Simulation summary

Compound	Space group	System	Theory	Computed band gap [eV]	lab value
KAlP4O12	C2/m	-	HSE06	7.26	-
CsAgO	I4/mmm	-	r2SCAN+rVV10	1.80	-
RbBa2OsO6	P21/c	-	HSE06	0.93	-
SnSeTe	P-3m1, no. 164	-	OFR2	0.00	-
CuNiPt2O6	Cmmm, no. 65	-	r2SCAN+U	0.29	-
K2PtTe2	Immm, no. 71	-	HSE06	1.52	-
ordered ZnGe0.5Si0.5N2	P2_1, no. 4	-	DD-r2SCANH with spin-orbit coupling	4.74	-
PbTe(11-20)	P6_3/mmc, no. 194	6.7 Å thin film	r2SCAN	0.00	bulk PbTe (rock salt, Fm-3m): band gap 0.19 eV (4 K, earlier experiment)
AlSiP	P3m1, no. 156	(0001) biaxial strain, ε_∥ = -4.5%, ε_⊥ = 0	HSE06	1.17	-
AgCu2PSe4	I-42m, no. 121	-	HSE06	1.40	-
BeTe	P4_2/mnm, no. 136	-	HSE06	2.68	BeTe (F-43m): band gap 2.8 eV
SrAu5	P6/mmm, no. 191	lattice parameters set to SrPt5 values	r2SCAN	0.00	-
Ba2Ga3Al4Ge	P-4m2, no. 115	-	PBEsol	0.00	-
Ca2Co2SiC	Immm, no. 71	-	HSE06	0.00	-
InCrVCl6	P312, no. 149	-	HSE06	1.51	-
Nb2Pd	I4/mcm	-1.6% biaxial strain in the (001) plane	HSE06	0.00	-
melilite-type Sr2ZnGe2OS6	-	-	GW (G0W0@r2SCAN)	4.33	band gap 3.3 eV (tetragonal)
LaYCl6	R-3, no. 148	-	HSE06	5.98	-
monoclinic TlGaSe2	-	r2SCAN+rVV10 optimized structure	DD-RSH-CAM with spin-orbit coupling	1.80	band gap 1.95 eV (monoclinic, indirect)
Mg7Sn2Bi2	Cmmm	-	HSE06	0.15	-
CaNiGe2O6	P2_1/c, no. 14	-	r2SCAN+U	3.16	-
Pu2ClF6	Immm, no. 71	-	r2SCAN+U	0.00	-
MgCd2SnO4	Imm2	at 10 GPa	HSE06	0.00	-
CsSrAsSe4	P2_1, no. 4	-	HSE06	2.13	-